Compound, Space group, Theory, R2SCAN gap with the coupling [eV], observed
BaH2O14P4Si, P-1, r2SCAN+SOC, 6.67, -
K3AcU2O9, P-3m1, r2SCAN+SOC, 1.50, -
O3SbY3, C2/m, r2SCAN+SOC, 0.70, -
CaNO2Ta, P21/c, r2SCAN+SOC, 1.49, "CaNO2Ta (orthorhombic perovskite, Pnma): band gap 2.47 eV (powder, UV-vis diffuse reflectance)"
CaO3Sb, R3, r2SCAN+SOC, 2.73, -
Ag2BiCl6Cs, R3, r2SCAN+SOC, 2.01, -
Al2O9Rb2V2, P-1, r2SCAN+SOC, 3.85, -
BiRbSe2, R-3m, r2SCAN+SOC, 0.93, -
O12P2STi2, Cc, r2SCAN+SOC, 3.11, -
CaLi2Te4Th, P2/m, r2SCAN+SOC, 1.16, -
Cl4InK2Na, P2/m, r2SCAN+SOC, 3.35, -
Ge3SnTe4, R3m, r2SCAN+SOC, 0.10, -
PbBeF4, I41/amd, r2SCAN+SOC, 5.50, -
AsP2BrO8, C2/m, r2SCAN+SOC, 1.89, -
As2Ba2Cd, Cmc21, r2SCAN+SOC, 0.78, -
CsTl2Br2Cl, I4/mmm, r2SCAN+SOC, 2.83, -